Computed values

Formula & Symmetry & Case & Functional & Result & measured \\
\hline
TiP2 & Pnma & - & r2SCAN & heat capacity C$_{v}$ at 50 K 4.2 J/(mol K); heat capacity C$_{v}$ at 100 K 24.6 J/(mol K); heat capacity C$_{v}$ at 200 K 53.7 J/(mol K); heat capacity C$_{v}$ at 298 K 63.9 J/(mol K); heat capacity C$_{v}$ at 600 K 72.0 J/(mol K); heat capacity C$_{v}$ at 1000 K 73.8 J/(mol K) & - \\
monoclinic NiPt & P2/m & - & r2SCAN & energy above hull (E$_{hull}$) 30 meV/atom; cohesive energy E$_{c}$ 5.27 eV per atom; D(E$_{F}$) 0.58 per eV per atom; band value of the electronic specific heat coefficient 2.72 mJ/(mol K²); mass per unit volume 15.8 g cm⁻³; ΔE$_{f}$ with SOC -0.092 eV per atom & NiPt (P4/mmm): formation enthalpy = -19 kJ/mol (298 K, calorimetry); Pt0.5Ni0.5 (alloy, disordered fcc, Fm-3m): Sommerfeld coefficient = 12.81 mJ/(mol K²) (polycrystal, disordered, low-temperature specific heat) \\
monoclinic CaRh$_{3}$ & C2/m & - & r2SCAN & energy above hull (E$_{hull}$) 51 meV/atom; cohesive energy E$_{c}$ 4.89 eV per atom; D(E$_{F}$) 1.07 per eV per atom; band value of the electronic specific heat coefficient 10.08 mJ/(mol K²); mass per unit volume 8.42 g cm⁻³ & - \\
orthorhombic La$_{11}$Rh$_{4}$Ga$_{9}$ & Cmmm & - & r2SCAN & energy above hull (E$_{hull}$) 41 meV/atom; cohesive energy E$_{c}$ 4.50 eV per atom; D(E$_{F}$) 0.71 per eV per atom; band value of the electronic specific heat coefficient 39.8 mJ/(mol K²); mass per unit volume 7.14 g cm⁻³ & - \\
orthorhombic CoNiB & Fmmm & - & PBEsol+DMFT & electronic heat capacity coefficient 8.529 mJ/(mol K²) & - \\
Bi2Po3 & R-3m & - & r2SCAN+rVV10 & energy above hull (E$_{hull}$) 0.0 meV/atom; cohesive energy E$_{c}$ 2.65 eV per atom; D(E$_{F}$) 0.002 per eV per atom; band value of the electronic specific heat coefficient 0.020 mJ/(mol K²); mass per unit volume 9.43 g cm⁻³; ΔE$_{f}$ with SOC -0.074 eV per atom & - \\
FeOF & Pnma & - & r2SCAN+U & vibrational contribution to the entropy at 50 K 2.7 J/(mol K); vibrational contribution to the entropy at 100 K 12.0 J/(mol K); vibrational contribution to the entropy at 200 K 36.3 J/(mol K); vibrational contribution to the entropy at 298 K 57.9 J/(mol K); vibrational contribution to the entropy at 600 K 103.5 J/(mol K); vibrational contribution to the entropy at 1000 K 140.1 J/(mol K) & - \\
orthorhombic BaMo$_{2}$O$_{5}$(SeO$_{3}$)$_{2}$ & Cmc2$_{1}$ & - & r2SCAN & vibrational contribution to the entropy at 50 K 42 J/(mol K); vibrational contribution to the entropy at 100 K 118 J/(mol K); vibrational contribution to the entropy at 200 K 254 J/(mol K); vibrational contribution to the entropy at 298 K 363 J/(mol K); vibrational contribution to the entropy at 600 K 598 J/(mol K); vibrational contribution to the entropy at 1000 K 790 J/(mol K) & - \\
tetragonal BiCu$_{2}$F$_{8}$ & I422 & - & r2SCAN & energy above hull (E$_{hull}$) 77 meV/atom; cohesive energy E$_{c}$ 3.53 eV per atom; D(E$_{F}$) 0.32 per eV per atom; band value of the electronic specific heat coefficient 8.2 mJ/(mol K²); mass per unit volume 5.33 g cm⁻³; ΔE$_{f}$ with SOC -1.922 eV per atom & - \\
cubic Ni$_{3}$In & Pm-3m & under uniaxial strain of +2% in the [110] direction, other dimensions fixed & PBEsol+DMFT & electronic heat capacity coefficient 27.944 mJ/(mol K²) & Ni3In (P63/mmc): Sommerfeld coefficient = 51.6 mJ/(mol K²) (with the phonons' share taken from Ni₃Sn, at a low temperature, from the heat capacity, on a sintered polycrystal) \\
hexagonal Y$_{3}$NiCu$_{2}$Al$_{3}$ & P-62m & - & PBEsol+DMFT & electronic heat capacity coefficient 17.631 mJ/(mol K²) & - \\
cubic PtIn$_{6}$Ga$_{2}$O$_{8}$ & Fm-3m & - & r2SCAN & vibrational contribution to the entropy at 50 K 34 J/(mol K); vibrational contribution to the entropy at 100 K 119 J/(mol K); vibrational contribution to the entropy at 200 K 282 J/(mol K); vibrational contribution to the entropy at 298 K 413 J/(mol K); vibrational contribution to the entropy at 600 K 682 J/(mol K); vibrational contribution to the entropy at 1000 K 891 J/(mol K) & - \\
orthorhombic Rb$_{2}$As$_{3}$ & Fmmm & - & r2SCAN+rVV10 & heat capacity C$_{v}$ at 50 K 68.5 J/(mol K); heat capacity C$_{v}$ at 100 K 98.5 J/(mol K); heat capacity C$_{v}$ at 200 K 116.0 J/(mol K); heat capacity C$_{v}$ at 298 K 120.5 J/(mol K); heat capacity C$_{v}$ at 600 K 123.5 J/(mol K); heat capacity C$_{v}$ at 1000 K 124.5 J/(mol K) & - \\
orthorhombic MnPd$_{2}$ & Pnma & - & r2SCAN, quasi-harmonic to first order, at constant pressure, with the electrons' part, if any & heat capacity at constant pressure at 300 K (r2SCAN) 73.8 J/(mol K) & - \\
hexagonal LaPtIn & P-62m & - & r2SCAN & superconducting gap Δ 0.23 meV; relative spread of the superconducting gap 21 %; London penetration length 77 nm; SC coherence length (ξ) 200 nm; γ (with electron-phonon mass enhancement) 8.9 mJ/(K² mol of formula units); total DOS at the Fermi level (both spins) 0.79 per eV per atom & Sommerfeld coefficient = 7.35 mJ/(mol K²) (at a low temperature, from the heat capacity, on a polycrystal) \\
cubic Ra$_{2}$LaIrO$_{6}$ & Fm-3m & - & r2SCAN & energy above hull (E$_{hull}$) 0.0 meV/atom; cohesive energy E$_{c}$ 5.59 eV per atom; D(E$_{F}$) 0.33 per eV per atom; band value of the electronic specific heat coefficient 7.8 mJ/(mol K²); mass per unit volume 9.01 g cm⁻³; ΔE$_{f}$ with SOC -2.500 eV per atom & - \\
CdZn4O5 & Cmc21 & - & a learned potential, harmonic, at constant volume, without any electrons' part, on a structure that the potential relaxed and DFT didn't & harmonic heat capacity at 298 K by a learned potential 199 J/(mol K) & - \\
monoclinic Sc$_{5}$TaC$_{4}$ & C2/m & - & r2SCAN & energy above hull (E$_{hull}$) 0.0 meV/atom; cohesive energy E$_{c}$ 6.53 eV per atom; D(E$_{F}$) 0.31 per eV per atom; band value of the electronic specific heat coefficient 7.4 mJ/(mol K²); mass per unit volume 5.07 g cm⁻³; ΔE$_{f}$ with SOC -0.678 eV per atom & - \\
triclinic Ba$_{2}$Cu$_{7}$(AsO$_{4}$)$_{6}$ & P-1 & - & r2SCAN & vibrational contribution to the entropy at 50 K 70 J/(mol K); vibrational contribution to the entropy at 100 K 234 J/(mol K); vibrational contribution to the entropy at 200 K 558 J/(mol K); vibrational contribution to the entropy at 298 K 819 J/(mol K); vibrational contribution to the entropy at 600 K 1392 J/(mol K); vibrational contribution to the entropy at 1000 K 1864 J/(mol K) & - \\
monoclinic Zn$_{3}$Al$_{24}$O$_{40}$ & Cm & - & r2SCAN & energy above hull (E$_{hull}$) 78 meV/atom; cohesive energy E$_{c}$ 6.10 eV per atom; D(E$_{F}$) 0.14 per eV per atom; band value of the electronic specific heat coefficient 21.4 mJ/(mol K²); mass per unit volume 3.92 g cm⁻³ & - \\
monoclinic Zn$_{16}$Ti$_{7}$GeO$_{32}$ & C2 & - & r2SCAN, harmonic & first phonon band gap edge ratio from r2SCAN (upper/lower, 1 when there is no gap) 1; zero-point energy (ZPE) calculated with r2SCAN 64.0 meV/atom; r2SCAN vibrational entropy at 298 K 1103 J/(mol K) & - \\
KZn4AsP2 & R-3m, #166 & - & r2SCAN & vibrational contribution to the entropy at 50 K 41.6 J/(mol K); vibrational contribution to the entropy at 100 K 112.0 J/(mol K); vibrational contribution to the entropy at 200 K 219.2 J/(mol K); vibrational contribution to the entropy at 298 K 291.2 J/(mol K); vibrational contribution to the entropy at 600 K 425.6 J/(mol K); vibrational contribution to the entropy at 1000 K 526.4 J/(mol K) & - \\
monoclinic CrTeSe$_{4}$ & C2/m & - & r2SCAN+rVV10 & energy above hull (E$_{hull}$) 19 meV/atom; cohesive energy E$_{c}$ 3.18 eV per atom; D(E$_{F}$) 0.15 per eV per atom; band value of the electronic specific heat coefficient 2.10 mJ/(mol K²); mass per unit volume 5.67 g cm⁻³; ΔE$_{f}$ with SOC -0.330 eV per atom & - \\
tetragonal MgAg$_{4}$Ga & P4/mmm & - & r2SCAN & energy above hull (E$_{hull}$) 54 meV/atom; cohesive energy E$_{c}$ 2.71 eV per atom; D(E$_{F}$) 0.24 per eV per atom; band value of the electronic specific heat coefficient 3.42 mJ/(mol K²); mass per unit volume 8.38 g cm⁻³ & - \\
orthorhombic Rb$_{2}$AgTaS$_{4}$ & Fddd & - & r2SCAN+rVV10 & heat capacity C$_{v}$ at 50 K 86.4 J/(mol K); heat capacity C$_{v}$ at 100 K 132.8 J/(mol K); heat capacity C$_{v}$ at 200 K 171.2 J/(mol K); heat capacity C$_{v}$ at 298 K 184.8 J/(mol K); heat capacity C$_{v}$ at 600 K 195.2 J/(mol K); heat capacity C$_{v}$ at 1000 K 198.4 J/(mol K) & - \\
rhombohedral Ba$_{4}$MgIn$_{2}$ & R-3m & - & r2SCAN & energy above hull (E$_{hull}$) 71 meV/atom; cohesive energy E$_{c}$ 2.42 eV per atom; D(E$_{F}$) 1.00 per eV per atom; band value of the electronic specific heat coefficient 16.45 mJ/(mol K²); mass per unit volume 4.31 g cm⁻³ & - \\
rhombohedral Pr$_{5}$Co$_{2}$B$_{6}$ & R-3m & - & r2SCAN & energy above hull (E$_{hull}$) 16 meV/atom; D(E$_{F}$) 0.28 per eV per atom; band value of the electronic specific heat coefficient 8.5 mJ/(mol K²); mass per unit volume 6.79 g cm⁻³ & - \\
cubic Ti$_{6}$InSn & Pm-3 & - & PBEsol & lowest ω$_{opt}$(Γ) (< 0 if imaginary) 96.42 cm^-1; directionally averaged linear coefficient of thermal expansion (CTE) at 300 K 9.790 10⁻⁶/K; mean Gruneisen parameter ⟨γ⟩ (300 K) 1.520; C$_{p}$ at 300 K 198.00 J/(mol K); 298.15 K entropy 258.00 J/(mol K) & - \\
cubic Sr$_{6}$Mg$_{23}$Zn & Fm-3m & - & r2SCAN, quasi-harmonic to first order, at constant pressure, with the electrons' part, if any & heat capacity at constant pressure at 300 K (r2SCAN) 741 J/(mol K) & - \\
rhombohedral LiGdSe$_{2}$ & R-3m & - & r2SCAN & vibrational contribution to the entropy at 50 K 18.4 J/(mol K); vibrational contribution to the entropy at 100 K 56.8 J/(mol K); vibrational contribution to the entropy at 200 K 114.8 J/(mol K); vibrational contribution to the entropy at 298 K 152.4 J/(mol K); vibrational contribution to the entropy at 600 K 220.8 J/(mol K); vibrational contribution to the entropy at 1000 K 271.2 J/(mol K) & - \\
NbNi5Zn4 & P4/mmm & - & r2SCAN & energy above hull (E$_{hull}$) 22 meV/atom; cohesive energy E$_{c}$ 3.79 eV per atom; D(E$_{F}$) 0.43 per eV per atom; band value of the electronic specific heat coefficient 10.0 mJ/(mol K²); mass per unit volume 8.92 g cm⁻³ & - \\
triclinic K$_{2}$CdCr$_{2}$O$_{8}$·2H$_{2}$O & P-1 & - & r2SCAN & vibrational contribution to the entropy at 50 K 42 J/(mol K); vibrational contribution to the entropy at 100 K 125 J/(mol K); vibrational contribution to the entropy at 200 K 272 J/(mol K); vibrational contribution to the entropy at 298 K 384 J/(mol K); vibrational contribution to the entropy at 600 K 631 J/(mol K); vibrational contribution to the entropy at 1000 K 838 J/(mol K) & - \\